Computed values

Compound	Symmetry	Case	Functional	Remark	Result	experimental value
Y₃Cu₃Ga₈	Immm, no. 71	-	r²SCAN	-	absorption of a small sphere in water (400 to 700 nm) 11 μm²/μm³; absorption of a small sphere in water (700 to 1350 nm) 3.7 μm²/μm³	-
BiCo₂BP₂O₁₀	P2₁/m, no. 11	(1 0 0) surface plane, B (out of BO₂) termination above 2 O, 2 O (out of BO₂) and O, from the bulk band edges	r2SCAN+U	-	surface ionization energy 6.90 eV	-
alpha-diniobium carbide	Pnma, no. 62	-	r²SCAN	-	highest mode slope 3.3 cm-1/GPa; highest mode Gruneisen parameter 1.19; least Gruneisen parameter of modes from 50 cm-1 0.99; bulk modulus 237 GPa	-
zircon-type LuPO4	I41/amd	at 300 K	r²SCAN	-	lattice thermal conductivity (a) 14 W/(m K); lattice thermal conductivity (b) 14 W/(m K); lattice thermal conductivity (c) 18 W/(m K)	thermal conductivity = 11.97 W/(m K) (polycrystal, 98% dense, 293 K, from thermal diffusivity and specific heat)
In₆P₂As₃Sb	P-4m2, no. 115	Te replacing Sb (Te_Sb), 1 in 4	BEEF-vdW	doubtful: it includes the strain energy of another functional's geometry	substitution energy -0.19 eV	-
K2MoO2(PO4)	Fmm2	-	r2SCAN+U	-	net moment 0.00 μB per atom	-
β-Ga₁.₇₅Al₀.₂₅O₃/β-Ga₀.₅Al₁.₅O₃ interface, coherently strained to (001)-oriented β-AlGaO₃	-	-	a dielectric-dependent hybrid + spin-orbit coupling	this method failed a lab check: barrier for holes	hole barrier from the first layer into the second 0.263 eV	-
ScHf	P-6m2, no. 187	(10-12) surface plane	PBEsol	-	surface energy 1.71 J/m²	-